Simulation summary

crystal & symmetry & method & remark & maximum zone-center phonon frequency (no LO-TO splitting) [cm^-1] & measured \\
\hline
Cu2ZnSiS2Se2 & Fmm2 & r2SCAN meta-GGA & without LO-TO splitting & 458 & - \\
ScRe5 & C2/m, monoclinic & MACE-MPA-0 (machine-learned potential) & without LO-TO splitting & 292 & - \\
Ba3P2S8 & P-3m1 & r²SCAN+rVV10 & has imaginary modes; without LO-TO splitting & 599 & - \\
Na2PdO3 & C2/m, monoclinic & MACE-MPA-0 (machine-learned potential) & without LO-TO splitting & 503 & - \\
ZrTeO5 & C2/c, monoclinic & r2SCAN meta-GGA & without LO-TO splitting & 886 & - \\
LiFeSe4O10 & Pnc2, orthorhombic & r²SCAN+U & without LO-TO splitting & 906 & - \\
V2CoNi3 & P4/mmm, tetragonal & PET-OMat-S (machine-learned potential) & without LO-TO splitting & 277 & - \\
pyrochlore Hg2Ni2OF6 & - & r²SCAN+U & without LO-TO splitting & 511 & - \\
TaWNb2C4 & Pmm2 & DFT (PBEsol) & without LO-TO splitting & 713 & - \\
Mn3TeO6 & R-3 & r²SCAN+U & without LO-TO splitting & 708 & - \\
AlSb & F-43m & AM05 & without LO-TO splitting & 310 & highest zone-centre phonon 319 cm⁻¹ (infrared reststrahlen reflectivity) \\
Sr2ZnO2Cl2 & C2/m, monoclinic & r2SCAN meta-GGA & without LO-TO splitting & 719 & - \\
Ti3InN & Cmmm, orthorhombic & DFT (PBEsol) & without LO-TO splitting & 679 & - \\
Fe12CoGe3 & Pm-3m, cubic & r2SCAN meta-GGA & without LO-TO splitting & 303 & - \\
Ca2NiPtN & P4/mmm, tetragonal & HSE06 hybrid DFT & without LO-TO splitting & 867 & - \\
maricite NaNiPO4 & Pnma & r²SCAN+U & has imaginary modes; without LO-TO splitting & 1130 & - \\